With DFT (r2SCAN), we obtain for HfNiAu [Cmcm, No. 63] a ρλ along the worst axis of 20.8 ×10⁻¹⁶ Ω m².

With r2SCAN shifted to the HSE06 gap+SOC, we obtain for RbUO₃I [P2₁/m, No. 11] a long-wavelength limit of the optical refractive index n_∞ of 2.02, an electronic contribution to the dielectric constant of 4.10, a refractive index n (λ = 589 nm) of 2.28, a birefringence in the long-wavelength limit of 0.183, a birefringence at 589 nm of 0.504 and an energy at which direct absorption first reaches 1 per micrometre of 2.20 eV.

Calculations on Sn2SbTe [R-3m] with r2SCAN+rVV10 yield a reflectance dip wavelength of 610 nm and a minimum reflectance of the dip of 71 %.

Calculations on ScZr₂Te₄ [C2/m, No. 12] with r2SCAN+rVV10 yield a ΔH_f of -1.20 eV/atom.

With DFT (r2SCAN), we obtain for In₃SbTe₂ (IST) [Immm, No. 71] an EPC constant λ of 0.44, a Σλ_ν/λ for the three lowest phonon branches (ν = 1–3) of 16 %, a superconducting critical temperature T_c of 0.34 K, an anisotropic superconducting transition temperature of 0.35 K, a McMillan T_c of 0.39 K and a critical temperature T_c estimated with the Allen–Dynes equation of 0.39 K.

With DFT (r2SCAN), we obtain for ScTiIrCu [F4̄3m, No. 216] an optical dielectric constant (real part, 633 nm) of -4.0 and an imaginary part of the dielectric function at 633 nm of 16.

With DFT (r2SCAN), we obtain for Nb₂MnSi₂ [C2/m, No. 12] an average Bader volume of Nb of 14.9 Å^3, an average Bader volume of Mn of 11.9 Å^3 and an average Bader volume of Si of 15.9 Å^3.

With PET-OMat-S+D3(BJ) (machine-learned potential), we obtain for C2Br3N [P21/c] (at 1.5 GPa) an average volume per atom of 22.6 Å^3/atom.

Calculations on SrGe4O9 [P321] with DFT (r2SCAN) yield a frequency of the strongest IR mode of 573 cm⁻¹, an integrated molar absorption coefficient of the strongest IR band of 1350 km/mol, a ΣI_IR of 8641 km/mol and a maximum polar LO phonon wavenumber of 920 cm⁻¹.

Calculations on PdNiF₆ [R3̄, No. 148] with hybrid DFT (HSE06) yield a unit-cell edge length a of 5.019 Å, a lattice constant c of 13.49 Å, a density of 4.725 g cm⁻³, an average nearest-neighbor distance ⟨d_NN⟩ of 1.917 Å, a min. Pd–1NN distance of 1.905 Å and a longest center-to-vertex distance in the Pd coordination polyhedron of 1.905 Å. Experimentally, it has a = 4.93, c = 13.7 Å (LiSbF6 type).

Calculations on BSO₄F [P3, No. 143] with GW (G0W0@r2SCAN) yield a calculated band-gap energy of 11.14 eV.

Calculations on TiCuGaAl [Pmmm, No. 47] with DFT (r2SCAN) yield a Fermi-level DOS projected onto Ti 3d orbitals (per eV per Ti atom) of 1.06, a Fermi-level DOS projected onto Cu 3d orbitals (per eV per Cu atom) of 0.12, a Fermi-level DOS projected onto Ga 4s orbitals (per eV per Ga atom) of 0.010, a Fermi-level DOS projected onto Ga 4p orbitals (per eV per Ga atom) of 0.14 and a Fermi-level DOS projected onto Al 3p orbitals (per eV per Al atom) of 0.15.

Calculations on FrK₂TaPo₄ [I4̄2m, No. 121] with r2SCAN+rVV10 yield an energy separation between the two highest valence bands of 0.18 eV.

Calculations on HfTiMoSi6 [P2] with DFT-PBEsol yield a near-Fermi-level density of states (DOS, window half-width ≈ 0.4 eV) of 0.291 states/eV per atom.

Calculations on K substituting for Ba in BaCa3Ir [R-3m] (1 in 7) with MACE-MPA-0 (machine-learned potential) yield an energy of substitution of 0.15 eV.

With r2SCAN+rVV10 with HSE06 band edges, we obtain for Nb on Hf's site in 1T-HfS2 [P-3m1] a zero-phonon line (ZPL) for hole capture at q = 0 of 0.97 eV, a relaxation energy E_rel (hole capture, initial charge 0) of 0.32 eV, an average vibrational quantum for hole capture by a center of charge 0 of 34 meV, a S (Huang–Rhys, lower bound) for h⁺ capture at q = 0 of 9.3, a classical activation energy for non-radiative capture of a hole by the defect with charge 0 of 0.33 eV and a luminescence peak if a centre of charge 0 captures a hole radiatively of 0.65 eV.

Calculations on ZrPdAg₂ [I4/mmm, No. 139] with DFT (r2SCAN) yield a near-Fermi-level density of states (DOS, window half-width ≈ 0.2 eV) of 0.656 states/eV per atom, a mean magnitude of the group velocity on the Fermi surface of 3.296 10⁵ m/s, a free-carrier plasma energy averaged over all directions of 3.928 eV, a free-carrier plasma energy in the ab plane of 4.561 eV, a ħω_p,c of 2.161 eV and a (ρλ)_avg over directions of 15.76 10⁻¹⁶ Ω m².

With DFT (LDA), we obtain for Cd5SSe4 [I4/mmm] a calculated band-gap energy of 0.00 eV.

With r2SCAN with HSE06 band edges, we obtain for W_Ta in Ba₅Ta₄O₁₅ [P3̄m1, No. 164] (2c position, (x, y, z) = (0, 0, 0.31)) (remark: further charges may be stable) a full width at half maximum of the emission band at room temperature for hole capture at charge 0 of 0.67 eV.

Calculations on LaYInGa [P4mm, No. 99] with DFT (r2SCAN) yield an average volume per atom of 26.6 Å^3/atom.

With DFT (r2SCAN), we obtain for Zr₂FeCo [Fm3̄m, No. 225] a mean Bader effective charge Q_B of Zr of 1.31 e, a mean Bader effective charge Q_B of Fe of -1.31 e and a mean Bader effective charge Q_B of Co of -1.30 e.

With DFT (r2SCAN), we obtain for RaRuF₆ [R3̄m, No. 166] an energy separation to the next valence band of the same spin of 0.76 eV.

Calculations on NaGeTaO5 [C2/c] with r2SCAN shifted to the HSE06 gap yield an energy at which direct absorption first reaches 1 per micrometre of 5.50 eV, a calculated blueshift of the absorption onset from the bandgap of 0.34 eV, an energy at which direct absorption first reaches 10 per micrometre of 5.91 eV, an absorption coefficient at 589 nm from direct transitions of 0.00 per μm and an ideal solar cell efficiency η (thickness L = 0.5 μm, direct absorption) of 0.0 %.

Calculations on p-type conduction in MgGeF₆ (magnesium hexafluorogermanate) [R3̄, No. 148] with r2SCAN+SOC (remark: The holes are so heavy that they may hop rather than move in bands, which the calculation assumes) yield a thermopower S with 1e+18 carriers/cm³ at room temperature of 868 uV/K, a thermopower S with 1e+19 carriers/cm³ at room temperature of 670 uV/K, a thermopower S with 1e+20 carriers/cm³ at room temperature of 472 uV/K and a thermopower S with 1e+21 carriers/cm³ at room temperature of 276 uV/K.

With PET-MAD-S 1.6 (machine-learned potential), we obtain for Tl₂VSCl₅ [I4mm, No. 107] a ΔH_f of -1.20 eV/atom.

With r2SCAN+rVV10, we obtain for a-InSnZrOx (In:Sn:Zr = 54:31:15) (remark: a learned potential made the glass) an average In Born effective charge Z* of 3.34 e, an average O Born effective charge Z* of -2.20 e, an average Sn Born effective charge Z* of 4.08 e and an average Zr Born effective charge Z* of 4.97 e.

Calculations on C₉H₁₂O₅ [P1̄, No. 2] with r2SCAN+rVV10 yield an energy above the hull (EAH) of 192 meV per atom, an E_coh of 4.74 eV/atom and a density of 1.58 g cm⁻³.

Calculations on rhombohedral bismuth(III) telluride [R3̄m, No. 166] with OFR2 yield an average volume per atom of 34.9 Å^3/atom. Experiment gives it a volume of 33.87 Å³/atom (diffraction).

With r2SCAN+U, we obtain for FrRa₂Co₂F₉ [R3m, No. 160] a mean Bader effective charge Q_B of Fr of 0.94 e, a mean Bader effective charge Q_B of Ra of 1.77 e, a mean Bader effective charge Q_B of Co of 1.52 e and a mean Bader effective charge Q_B of F of -0.84 e.

With DFT (r2SCAN), we obtain for CeRhAs [Pnma] a modulus of rigidity of 31.9 GPa, a Young's modulus (Y) of 86.8 GPa, a Poisson ratio of 0.36, a density of 8.69 g cm⁻³, a hydrostatic bulk modulus of 93.6 GPa and a universal anisotropy factor A_U of 0.97. Experiment gives CeRhAs (Pnma) a bulk modulus of 70 GPa (250 K, synchrotron powder XRD in a diamond anvil cell to 2.5 GPa).

With DFT (r2SCAN), we obtain for MnCo₅Al₆ [P4/mmm, No. 123] a largest local moment of 2.74 Bohr magnetons, a net magnetization of 0.16 T, an abs(P(E_F)) of 5 % and an energy change from FM to the most stable non-FM ordering of 5 meV per magnetic atom.

Calculations on RhZn₅ [Cmmm, No. 65] with DFT (r2SCAN) yield a single-crystal elastic constant C11 of 175 GPa, a single-crystal elastic constant C12 of 88.3 GPa, a single-crystal elastic constant C13 of 122 GPa, a single-crystal elastic constant C22 of 164 GPa, a single-crystal elastic constant C23 of 117 GPa and a single-crystal elastic constant C33 of 153 GPa.